compound; space group; case; functional; remark; result; experiment
Mo2Pt3; Immm; -; r2SCAN; -; calculated Eg 0.00 eV; -
GaAu4Hf; Cmmm, #65; -; r2SCAN; -; "L* value 77; a* -1; b* value -2; chroma in the CIE L*a*b* colour space 2"; -
zincblende CdS; -; -; HSE06+D3; -; E_form -0.74 eV per atom; formation enthalpy -147.6 kJ/mol (powder, 298 K, oxide melt drop solution calorimetry)
V5CrGa3N3; P31m; -; r2SCAN; -; mean atomic volume 11.6 Å³/atom; -
Ni6TiSi; P4/mmm, #123; -; PBEsol; -; mean atomic volume 10.8 Å³/atom; -
orthorhombic Si2N2O (100) with a cubic ZnTe (110) overlayer; -; -; r2SCAN+rVV10; -; shortest nearest-neighbour distance across the interface 1.83 Å; -
Sr2AlTe4; P21/m; -; r2SCAN+rVV10; -; density of states at the Fermi level with spin-orbit coupling 0.06 per eV per atom; -
Au3AgPd3; P63/m, #176; -; r2SCAN; -; "Pd-site Vzz 0.73 ×10²¹ V/m²; unsigned quadrupole coupling constant (QCC) of Pd 11.6 MHz; frequency of the uppermost Pd NQR line 3.31 MHz; Ag-site Vzz 1.29 ×10²¹ V/m²; EFG asymmetry parameter η at the Ag site 0.00"; -
GaLiI3; P21/m, #11; -; r2SCAN+rVV10; -; "electron effective mass me* along the b direction 0.97 m₀; electron effective mass me* at 14° from c 1.1 m₀; conduction-band effective mass 14° off the bc-plane normal 5.5 m₀"; -
Nd2H2I3Br; P3m1, #156; -; r2SCAN+rVV10; 4f levels left out; "E_above_hull 3 meV per atom; density 5.71 g/cm^3; formation energy per atom including spin-orbit coupling -1.507 eV per atom"; -
Ba2Ga5Ge; Cmcm; -; r2SCAN; -; "abs. cross section per particle volume (small sphere in water, 400–700 nm) 13 μm²/μm³; abs. cross section per particle volume (small sphere in water, 700–1350 nm) 4.5 μm²/μm³"; -
Ir4ThCsGe4; P4/mmm, #123; -; r2SCAN; the magnetic order is undecided; "max. atomic moment 0.12 μB; saturation magnetisation μ_0M_s 0.04 T; absolute DOS spin polarization at EF 22 %"; -
hexagonal InN (10-10)/tetragonal NbO2 (100); -; -; r2SCAN+rVV10 with HSE06 band edges; -; "valence band offset (InN relative to NbO2) -0.46 eV; conduction band offset (InN relative to NbO2) -1.30 eV"; -
AlGa2PSb2; P3m1, #156; -; WC; doubtful: it includes the strain energy of another functional's geometry; E_form -0.21 eV per atom; -
Ga2Ni5La; Immm, #71; -; r2SCAN; -; "unscreened plasma energy of the conduction electrons 3.86 eV; unscreened plasma energy (minimum over polarisation directions) 3.11 eV; lowest plasmon energy 14.22 eV; plasmonic FOM (−Re ε/Im ε) at 633 nm 0.47; fraction of incident sunlight absorbed by an opaque specimen 37 %; light transmittance τv of a 10 nm layer 25 %"; -
ZrMg4N4; P-1, #2; -; r2SCAN; -; "absolute ratio of negative- to positive-Grüneisen mode contributions to thermal expansion at room temperature, calculated with r²SCAN 0.00 %; mean linear thermal expansion coefficient at room temperature within the full quasi-harmonic approximation (r2SCAN) 8.6 ppm/°C"; -
Zr2ON2; P1, #1; cobalt substituting for zirconium, on the 1a site, fractional coordinates 0.53, 0.27, 0.33; r2SCAN with HSE06 band edges; -; "zero-phonon transition energy for hole capture by the q = -2 defect 1.50 eV; Franck–Condon relaxation energy on hole trapping by the -2 charge state 0.71 eV; mean phonon energy Eph for capture of a hole by the -2 charge state 46 meV; lower bound on the Huang–Rhys factor S for hole capture in charge state -2 15.3; classical activation energy for non-radiative capture of a hole by the defect with charge -2 0.22 eV; peak photon energy emitted if hole capture by the -2 charge state is radiative 0.79 eV"; -
In3CoLa8; P63mc, #186; -; r2SCAN; -; "unsigned quadrupole coupling constant (QCC) of In 61.7 MHz; frequency of the uppermost In NQR line 10.1 MHz"; -
Al2Ni4HfLa; P-6m2, #187; -; r2SCAN; -; "Fermi-level DOS projected onto La 5d orbitals (per eV per La atom) 1.21; Fermi-level DOS projected onto La 4f orbitals (per eV per La atom) 0.089; Fermi-level DOS projected onto Hf 5d orbitals (per eV per Hf atom) 0.80; Fermi-level DOS projected onto Ni 3d orbitals (per eV per Ni atom) 0.41; Fermi-level DOS projected onto Al 3p orbitals (per eV per Al atom) 0.57"; -
V3Hf3N; Fd-3m, #227; -; r2SCAN+rVV10; -; E_form -0.62 eV per atom; -
CrMo5W2N8; P3m1, #156; carbon substituting for nitrogen (site 5 of 8), 4.17% C substitution; r2SCAN; -; "unit cell dimension a 2.829 Å; cell parameter along the c axis 22.62 Å; average distance from the impurity site to the 6 nearest atoms 2.153 Å; per-atom volume change ΔV/V0 0.151 %"; -
Bi2CaO4; R3m, #160; -; r2SCAN; -; "closest Bi–O contact distance 2.19 Å; closest Ca–O contact distance 2.32 Å"; -
C25H27N3O4; P1, #1; -; r2SCAN+rVV10; -; "E_above_hull 216 meV per atom; cohesive energy 4.91 eV per atom; density 1.33 g/cm^3"; -
Zr6FeBr14; Cmce, #64; -; r2SCAN+rVV10; -; bulk modulus B0 24 GPa; -